{"formula": "ThOTe", "sg": "No. 129", "case": "without spin polarization", "xc": "r2SCAN+rVV10", "formation energy [eV per atom]": -2.93}
{"formula": "CaScAs2", "sg": "No. 166", "case": "without spin polarization", "xc": "r²SCAN", "shear modulus [GPa]": 26, "Young's modulus [GPa]": 70}
{"formula": "YNi2Si2", "sg": "I4/mmm", "expt.": "volume = 14.97 Å³/atom (diffraction)", "xc": "GGA-PBE", "volume [Å³ per atom]": 15.1}
{"formula": "GeTe", "sg": "P63mc", "xc": "a fit to the RPA's screening (on r2SCAN's bands)", "inverse range of the screening [Å⁻¹]": 1.08}
{"formula": "CdMg3O4", "sg": "Amm2", "xc": "DFT-LDA", "calculated band gap [eV]": 1.71}
{"formula": "cubic HgF2", "case": "-2.4% [111] uniaxial strain, lateral dimensions fixed", "xc": "r²SCAN", "energy relative to the unstrained cell [meV/atom]": 4.102, "uniaxial stress, positive in tension [GPa]": -3.242}
{"formula": "Na2RuTaO6", "sg": "No. 14", "case": "transition: Néel", "xc": "r2SCAN fit to orders, Monte Carlo", "Néel temperature by the fit to orders [K]": 135}
{"formula": "EuIrAs", "sg": "No. 109", "xc": "r²SCAN", "density [g/cm³]": 10.74, "cohesive energy [eV/atom]": 4.99, "states at Fermi level [per eV per atom]": 0.89}
{"formula": "Tl2PtSnSe4", "sg": "I4/mcm", "xc": "HSE", "calculated band gap [eV]": 0.70}
{"formula": "Cs3Sn2Br7", "sg": "I4/mmm", "xc": "HSE", "calculated band gap [eV]": 1.30}
{"formula": "LiSrBi", "sg": "P63/mmc", "xc": "r²SCAN", "density [g/cm³]": 5.67, "energy above competing phases [meV/atom]": 9, "cohesive energy [eV/atom]": 2.88}
{"formula": "Cu3Au-type HfIr3", "case": "biaxially strained by +2.4% in the (001) plane", "xc": "PET-OMAD-S (machine-learned potential)", "lowest optical phonon at the zone centre (negative if imaginary) [cm⁻¹]": 118.8}
{"formula": "cubic K2LiAlF6", "sg": "No. 225", "xc": "r2SCAN+rVV10", "formation energy [eV per atom]": -3.54}
{"formula": "TiNiGe", "sg": "F-43m", "case": "on the lattice of TiNiSn", "xc": "DFT-LDA", "calculated band gap [eV]": 0.55}
{"formula": "Hf4Si3GeS4", "sg": "No. 121", "xc": "PET-OMAD-S (machine-learned potential)", "formation energy [eV per atom]": -1.24}
{"formula": "WMoS3Se", "sg": "No. 8", "case": "two-dimensional structure, 1 ML", "xc": "PBE+D3(BJ)", "cleavage energy [J/m²]": 0.55}